Measured properties

## NiO (cubic, Fm-3m, Z = 4, slightly oxygen-rich, Ni-deficient)
Experimental results
cell volume V: 74.09 Å³, or 9.26 Å³ per atom

## EuIr2Ge2 (CeAl2Ga2 type, I4/mmm, Z = 2)
Experimental results
cell volume V: 183.5 Å³, or 18.35 Å³ per atom

## UGa2 (AlB2 type, P6/mmm, Z = 1, 298 K, powder prepared from an ingot, X-ray diffraction)
Experimental results
cell volume V: 61.75 Å³, or 20.58 Å³ per atom

## CaF2 (cubic, Fm-3m, Z = 4)
Experimental results
cell volume V: 163.1 Å³, or 13.59 Å³ per atom

## Sr4Al6WO16 (I-43m, Z = 2, diffraction)
Experimental results
cell volume V: 835.9 Å³, or 15.48 Å³ per atom

## Fe2AlB2 (Cmmm, Z = 2, powder XRD)
Experimental results
cell volume V: 92.57 Å³, or 9.26 Å³ per atom

## Be2W (MgZn2 type (C14), P63/mmc, Z = 4, X-ray diffraction)
Experimental results
cell volume V: 124.8 Å³, or 10.40 Å³ per atom

## Ca2Ga2SiH2O8 (I-4, 60 atoms per cell, diffraction)
Experimental results
cell volume V: 713.2 Å³, or 11.89 Å³ per atom